Calculated properties

r2SCAN+U and HSE06 predicts that CsMnP4O12 [P21] has a strongest IR peak position of 923 cm^-1, an I_IR of the strongest band of 1927 km/mol, a ΣI_IR of 13945 km/mol and a max. polar LO freq. of 1351 cm^-1. mBEEF predicts that a cobalt dopant on a copper site in BaCu2O2 (barium copper oxide) [I41/amd] (1 of 12 replaced) (remark: doubtful: it includes the strain energy of another functional's geometry) has a substitution energy of 0.10 eV. r²SCAN gives BaTiNiP2 (barium titanium nickel phosphide) [I-4m2] a calculated minimum direct band gap of 0.11 eV. HSE gives N on Se's site in CdSc2Se4 [Fd-3m] a transition level ε(0/-) measured from the VBM of 0.04 eV and a transition level ε(0/-) measured down from the CBM of 1.31 eV. SevenNet-l3i5 (machine-learned potential) predicts that BaCuAlSi2 [I-4m2] (-0.8% uniaxial strain along [001]) has a lowest optical-branch frequency at the BZ center (negative for an imaginary mode) of 60.30 cm^-1. r2SCAN+rVV10 with HSE06 band edges predicts that the cubic YPt2(110)/orthorhombic InBr(010) contact (remark: this method failed a lab check: a barrier's change between two metals on one substrate) has an electron Schottky barrier of 0.79 eV and a hole Schottky barrier of 0.52 eV. r²SCAN gives Se substituting for Si in Mg2SiO4 [P-3m1] (1 in 6) a substitution energy of 8.63 eV. GGA-PBEsol predicts that LiNi2P2 (lithium nickel phosphide) [I4/mmm] (+4.5% equibiaxial strain in (001), other strain components zero) has a lowest optical-branch frequency at the BZ center (negative for an imaginary mode) of 127.4 cm^-1. r²SCAN gives the Pt-Cu-In compound PtCuIn4 [P4/mmm] an ε_2 at 3 eV excluding the intraband (Drude) term of 9.3 and an ε_2 at 5 eV excluding the intraband (Drude) term of 4.3. r2SCAN + SOC predicts that K2SbO2(PO4) [Pnma] has a valence-band spin splitting Δ_v of 0.00 meV, a linear-in-k valence-band spin-splitting parameter of 0.00 eV Å, a spin-splitting energy ΔE (CB) of 0.00 meV and a conduction-band spin-splitting constant α of 0.00 eV Å. r²SCAN predicts that aluminum orthovanadate [Cmcm] has a volumetric mass density of 3.65 g/cc, an energy above the convex hull of competing phases of 21 meV/atom and a cohesive energy of the solid of 6.11 eV atom⁻¹. r2SCAN+rVV10 gives orthorhombic PdGe(101)/hexagonal LaSeF(10-12), coincidence cell 2 (remark: this method failed a lab check: work of separation) a work of separation W_sep of 1.03 J/m². HISS gives Sn2HfSSe5 [P3m1] an average electron effective mass of 0.39 m0. HSE gives ordered Mg0.5Zn0.5O [Pmmn] (external pressure of 8 GPa) a calculated band-gap energy of 4.49 eV. When Mg0.5Zn0.5O (alloy, P63mc) is measured, the band gap is 4.5 eV (film). GGA-PBEsol predicts that ZrMn6AlInSn4 [P-6m2] has a formation energy of -0.15 eV atom⁻¹. MS-B86bl predicts that Ba2Ga3Si (barium gallium silicide) [P6/mmm] has a formation energy of -0.49 eV atom⁻¹. r²SCAN gives a scandium dopant on a molybdenum site in Ba2NbMoO6 (barium niobium molybdenum oxide) [Fm-3m] (1 of 4 replaced) (remark: doubtful: the smearing may have much effect on the result) a total magnetic moment per cell of 8.867 Bohr magnetons. r2SCAN+rVV10 predicts that a-Sn–Mg–O (27.5 at.% Sn, 8.7 at.% Mg and 63.8 at.% O) (remark: a learned potential made the glass; this method failed its lab check; its conductivities tend to be low) has a κ_AF(300 K) of 0.832 W/(m·K) and a thermal diffusivity α at room temperature of 0.334 mm²/s. r²SCAN predicts that the (211) surface plane of Mo5Ge3 (molybdenum germanide) [I4/mcm] has a surface energy σ of 1.92 J/m². r²SCAN gives the Sr-La-Sn compound SrLaSn6 [P4/mmm] a ρλ along the worst axis of 13.5 ×10⁻¹⁶ Ω m². r²SCAN gives K2LaCdF8 [Pmmm] a width of the fully spin-polarized energy window below the VBM of 0.00 eV and an E_CBM(opposite spin) − E_CBM of 5.26 eV. r²SCAN gives Cs2Ag2PbF6 (cesium silver lead fluoride) [C2/m] a ⟨q_Bader⟩(Cs) of 0.90 e, a ⟨q_Bader⟩(Ag) of 0.69 e, a ⟨q_Bader⟩(Pb) of 1.59 e and a ⟨q_Bader⟩(F) of -0.80 e. GGA-PBEsol predicts that CdSnSeTe [I-4m2] has a volumetric mass density of 6.819 g/cc, a nearest-neighbor distance averaged over all atoms of 2.896 angstrom, a lattice parameter along the a axis of 5.986 angstrom, a cell length c of 11.90 angstrom and a mean distance between the cadmium site and the 6 closest atoms of 2.988 angstrom. r2SCAN+D3(BJ) gives InSiS3 [P-31m] (+1% biaxial strain in the (0001) plane, other dimensions held) (remark: without LO-TO splitting) a highest Γ-point phonon frequency of 590 cm^-1. r2SCAN+U, Reuss's bound at 300 K predicts that Y4Cr2NbSbO14 [C2/m] has a r2SCAN+U Reuss bulk modulus B_R at room temperature of 183.7 GPa. HSE gives the (100) surface plane of Rh-Cu-Ga compound Rh3CuGa4 [I4/mmm] (film thickness 10.1 Å) (remark: doubtful: it includes the strain energy of another functional's geometry) a surface energy σ of 1.40 J/m². r²SCAN predicts that orthorhombic lithium magnesium nitride has an E_hull of 0.0 meV/atom, a cohesive energy of the solid of 3.47 eV atom⁻¹ and a volumetric mass density of 2.43 g/cc. Measurements on LiMgN (antifluorite type) find a density of 2.41 g/cm³. r²SCAN gives the La-Hf-Pt-Al compound LaHfPt2Al [I-4m2] (remark: metallic, and in good metals electrons carry most of the heat) a Pugh ratio (K/G) of 4.62, a longitudinal elastic wave velocity (v_l) of 3.76 km/s, a transverse speed of sound of 1.54 km/s, a Debye sound velocity v_D of 1.75 km/s, a Debye temperature of 187 K and a lower limit of lattice thermal conductivity of 0.50 W/(m·K). r²SCAN gives the Ag-Al compound Ag5Al3 [C2/m] a ħΩ_p of 6.7 eV, a Fermi velocity v_F (rms) of 1.09 ×10⁶ m/s, an ω_log of 15 meV, an Allen–Dynes root-mean-square phonon frequency ω_2 of 21 meV, an electron-phonon coupling constant λ times mean square phonon energy of 120 meV² and a phonon energy at which the cumulative electron-phonon coupling λ(ω) reaches half its total of 14 meV. r2SCAN+rVV10 with HSE06 band edges gives a lithium dopant on a cadmium site in Cd2ZnSe3 (cadmium zinc selenide) [Imm2] (remark: further charges may be stable) a transition level ε(0/-) measured from the VBM of 0.10 eV and a transition level ε(0/-) measured down from the CBM of 1.61 eV. r²SCAN gives Ca3Al2As4 [Pnnm] (at 600 K) a median velocity of phonons carrying heat along the worst-conducting direction of 1.6 km/s and a median phonon lifetime (heat-carrying modes, minimum-κ direction) of 4.9 ps. MS-PBEl predicts that PdAu2 [R-3m] has a DOS within ~0.2 eV of E_F of 0.448 states/eV per atom.